Cu3VS3Se (space group R3m) by WC → volume 19.7 Å³ per atom
FeNi2Se4 (space group C2/m, #12) by r²SCAN → magnetisation 0.16 T, spin polarisation at Fermi level -62 %
HfTiFe3As2 (space group R3m), 2 + 2 superlattice by GGA-PBEsol → hole mass (harmonic mean over directions) 0.533 m_e
chalcophanite (ZnMn3O7·3H2O) by r2SCAN+U+rVV10 → bulk modulus 93 GPa
CaFe2NaO12Si4 (space group P1, #1) by r2SCAN+U → bulk modulus 117 GPa
NSm (space group P63mc, #186) by r²SCAN → hydrostatic piezoelectric coefficient 13.1 pC/N, least principal strain coefficient in a field along the polar axis -23.5 pC/N, largest piezoelectric shear coefficient 64.5 pC/N, largest coupling of a shear thickness vibration 37.3 %
Al5Cu3NiRu (space group P4mm, #99) by GGA-PBEsol → formation energy -0.43 eV per atom
BNi4P (space group P4/mmm, #123) by HSE → theoretical band gap 0.00 eV
CuGa5Y (space group P4/mmm, #123) by r²SCAN → mean Bader basin volume (Y) 15.0 Å³, mean Bader basin volume (Cu) 14.2 Å³, mean Bader basin volume (Ga) 19.2 Å³
Na2CuIrF7 (space group Imma) by r²SCAN → sizes of spin moments (with spin-orbit coupling, Cu) 0.71 μB
Ba2BiPt4Sb3 (space group P-4m2, #115) by r2SCAN+rVV10 → volume 24.4 Å³ per atom
Au3Cu (space group Pm-3m), +2% biaxial strain in the (110) plane by PET-MAD-S 1.6 (machine-learned potential) → volume 16.6 Å³ per atom [observed: unstrained Au3Cu (Pm-3m): volume 15.76 Å³/atom (diffraction)]
CaO5SiTi (space group C2/c, #15) by AM05 → lattice constant a 6.596 Å, lattice constant b 8.683 Å, lattice constant c 7.059 Å, cell angle β 114.01 degrees
TiRu(110) [Pm-3m]/SnO2(110) [P42/mnm] stack by r2SCAN+rVV10 (remark: this method failed a lab check: work of separation) → work of separation 3.08 J/m²
CeGe4Mn2O12 (space group P4/nbm, #125), point defect Zn_i by r2SCAN+U → volume that one added Zn atom takes up 8.6 Å³, change of the cell's net moment with one Zn atom added 0.01 μB
CoLa8Ni2Ru (space group P2/m, #10) by r²SCAN → interband ε2 (0.5 eV) 46, interband ε2 (0.75 eV) 38, interband ε2 (1 eV) 38, interband ε2 (1.25 eV) 32, interband ε2 (1.5 eV) 26, interband ε2 (2 eV) 19
GaGeAsSe (space group P3m1) by HSE06 with spin–orbit coupling → undoped Seebeck coefficient (a, 600 K) -727 μV/K, undoped Seebeck coefficient (a, 900 K) -523 μV/K, undoped Seebeck coefficient (c, 600 K) 430 μV/K, undoped Seebeck coefficient (c, 900 K) 305 μV/K
P4/mmm FeNi(101) on F-43m NiMnSb(111) by r2SCAN+rVV10 → work of separation 3.42 J/m², shortest distance across 2.41 Å, contact potential 1.23 eV
Ni4RhY (space group Cmmm, #65) by r²SCAN → shear modulus 76.7 GPa, Young's modulus 199 GPa, Poisson ratio 0.30, density 8.46 g/cm³, hydrostatic bulk modulus 166 GPa, universal anisotropy index 0.12
BaSSe2 (space group P-421m, #113) by HSE → lowest optical phonon at the zone centre (negative if imaginary) 61.09 cm⁻¹
IrMnRh2 (space group I4/mmm, #139) by r²SCAN → permittivity at 633 nm (ε1) -10, permittivity at 633 nm (ε2) 45
Au9MnNb2 (space group P4/mmm, #123) by GGA-PBEsol → formation energy 0.13 eV per atom
As2CdPb (space group P-4m2, #115), cell parameters taken from CdSnAs2 by r²SCAN → density of states within about 0.2 eV of the Fermi level 0.096 states/eV per atom
CuKNaO10Si4 (space group P-1, #2) by r²SCAN → highest phonon frequency 1190 cm-1, highest longitudinal phonon frequency at gamma 1189 cm-1, mean phonon frequency 470 cm-1, Debye temperature of the mean phonon frequency 902 K, widest phonon gap 162 cm-1, zero point energy 87.4 meV/atom